MgTiN₂ (I4₁/amd) / DFT (r2SCAN) / rate of change of the band gap with pressure -5.8 meV/GPa / calculated slope of E_g versus the natural logarithm of volume 1.28 eV / calculated dE_g^dir/d ln V 1.28 eV / bulk modulus B 221 GPa
antimony selenide (C2/m) / r2SCAN+rVV10 / rate of change of the band gap with pressure -82.6 meV/GPa / calculated slope of E_g versus the natural logarithm of volume 2.16 eV / calculated dE_g^dir/d ln V 1.66 eV / bulk modulus B 26.1 GPa; vs lab value: Sb2Se3 (Pnma): pressure slope of the gap -140 meV/GPa, bulk modulus 30 GPa (powder, pressure-volume equation of state)
SrMgSbI (R-3m) / r2SCAN+rVV10 / rate of change of the band gap with pressure -26.5 meV/GPa / calculated slope of E_g versus the natural logarithm of volume 0.56 eV / calculated dE_g^dir/d ln V -1.66 eV / bulk modulus B 21.1 GPa
La₂N₂Se (C2/c) / DFT (r2SCAN) / rate of change of the band gap with pressure -2.6 meV/GPa / calculated slope of E_g versus the natural logarithm of volume 0.22 eV / calculated dE_g^dir/d ln V -0.19 eV / bulk modulus B 83.2 GPa
K₂NiMo₂O₈ (Cmce) / r2SCAN+U / rate of change of the band gap with pressure -47.9 meV/GPa / calculated slope of E_g versus the natural logarithm of volume 2.00 eV / calculated dE_g^dir/d ln V 2.00 eV / d ln μ/d ln V of the magnetic moment μ 0.00 / bulk modulus B 41.7 GPa
Cu5O2(PO4)2 (P-1) / DFT (r2SCAN) / rate of change of the band gap with pressure 2.8 meV/GPa / calculated slope of E_g versus the natural logarithm of volume -0.16 eV / d ln μ/d ln V of the magnetic moment μ 0.05 / bulk modulus B 57.0 GPa
orthorhombic acetic acid (C₂H₄O₂) / r2SCAN+rVV10 / rate of change of the band gap with pressure -71.0 meV/GPa / calculated slope of E_g versus the natural logarithm of volume 0.87 eV / calculated dE_g^dir/d ln V 0.87 eV / bulk modulus B 12.2 GPa
BaSn(SO₄)₂ (P-3) / DFT (r2SCAN) / rate of change of the band gap with pressure 27.2 meV/GPa / calculated slope of E_g versus the natural logarithm of volume -0.66 eV / calculated dE_g^dir/d ln V -0.04 eV / bulk modulus B 24.4 GPa
Hf₂RuPdBi₂ (I-42d) / DFT (r2SCAN) / rate of change of the band gap with pressure 59.3 meV/GPa / calculated slope of E_g versus the natural logarithm of volume -7.70 eV / calculated dE_g^dir/d ln V -7.70 eV / bulk modulus B 130 GPa
KInS2 (R-3m) / DFT (r2SCAN) / rate of change of the band gap with pressure 103 meV/GPa / calculated slope of E_g versus the natural logarithm of volume -5.16 eV / calculated dE_g^dir/d ln V -5.28 eV / bulk modulus B 50.1 GPa
C₅H₈N₂ (P2₁/c) / r2SCAN+rVV10 / rate of change of the band gap with pressure -93.6 meV/GPa / calculated slope of E_g versus the natural logarithm of volume 1.05 eV / calculated dE_g^dir/d ln V 0.65 eV / bulk modulus B 11.2 GPa
K₂LiAlP₂ (Ibam) / DFT (r2SCAN) / rate of change of the band gap with pressure 65.1 meV/GPa / calculated slope of E_g versus the natural logarithm of volume -2.02 eV / calculated dE_g^dir/d ln V -1.94 eV / bulk modulus B 31.0 GPa